DFT results

BiScO$_{3}$ (P2$_{1}$/c, monoclinic), (001)-oriented surface, d$_{slab}$ = 11.3 Å by PBEsol -> surface ionization potential (IP) 5.48 eV
Cu2Al2O5 (P2/c) by r2SCAN -> mass per unit volume 4.41 g/cc, energy above the convex hull of competing phases 149 meV/atom, crystal binding energy relative to isolated atoms 5.27 eV per atom
MgHgSe$_{2}$ (Pmc2$_{1}$, orthorhombic) by HSE06 -> calculated bandgap energy 1.57 eV
ZrVAg (P4/nmm) by r2SCAN -> calculated bandgap energy 0.00 eV
film of cubic C(110) on cubic GaSb(110) by r2SCAN+rVV10 with HSE06 band edges -> valence band discontinuity ΔE$_{v}$ (positive if higher in C) -0.26 eV, conduction band discontinuity ΔE$_{c}$ (positive if higher in C) 4.43 eV
La3OS2 (P-3m1) by r2SCAN -> g(E$_{F}$) 0.48 per eV per atom
gunningite (ZnSO$_{4}$·H$_{2}$O) by r2SCAN -> K/μ 2.21, longitudinal sound velocity 5.43 km/s, speed of sound (transverse waves) 2.89 km/s, average sound speed v$_{avg}$ 3.23 km/s, Debye temperature θ$_{D}$ 448 K, κ$_{min}$ 1.4 W/(m·K)
In$_{5}$NbSc$_{6}$ (Cmmm, orthorhombic) by r2SCAN -> bulk elastic modulus 79 GPa
AgIr$_{4}$La$_{2}$Ge$_{3}$ (P-4m2, tetragonal) by r2SCAN -> real relative permittivity (n² − k²) at 633 nm 0.45, Im(ε) at 633 nm 21
VBiO$_{3}$ (P2$_{1}$/c, monoclinic) by r2SCAN+U -> calculated a$_{V}$ (lowest direct gap) 1.73 eV, slope of ln(magnetic moment) vs. ln(volume) 0.24, K 178 GPa; vs measured: VBiO3 (Pm-3m): bulk modulus = 165 GPa (synchrotron powder XRD on decompression in a diamond anvil cell)
Rh$_{6}$CaGe$_{3}$Sb (P-6m2, hexagonal) by r2SCAN -> electric field gradient V$_{zz}$ at Ca -1.73 ×10²¹ V/m², (V$_{xx}$ − V$_{yy}$)/V$_{zz}$ at the Ca site 0.00, Ca quadrupolar coupling magnitude 1.71 MHz, highest-frequency Ca NQR line 0.366 MHz, electric field gradient V$_{zz}$ at Ge 7.88 ×10²¹ V/m², (V$_{xx}$ − V$_{yy}$)/V$_{zz}$ at the Ge site 0.57
UAg$_{2}$Sr$_{2}$Se$_{5}$ (C2/m, monoclinic) by r2SCAN+rVV10 shifted to the HSE06 gap -> RI at 589 nm (18° from the c axis) 2.72, RI at 589 nm (vibration direction 49° from a) 2.85, b-axis refractive index at 589 nm 3.26
VCoSe$_{4}$ (Cm, monoclinic) by r2SCAN+rVV10 -> formation enthalpy -0.58 eV per atom
SnPb2ZnSeTe3 (Pm) by rev-vdW-DF2 (remark: doubtful: the pseudopotential, basis or grid may have caused an error) -> highest zone-center phonon frequency of the computed cell 151.1 cm⁻¹
AgSr$_{3}$Si$_{2}$ (Pnma, orthorhombic) by r2SCAN -> volume 30.0 Å3/atom
CdN$_{6}$ (C2, monoclinic) by HSE06 -> calculated bandgap energy 3.49 eV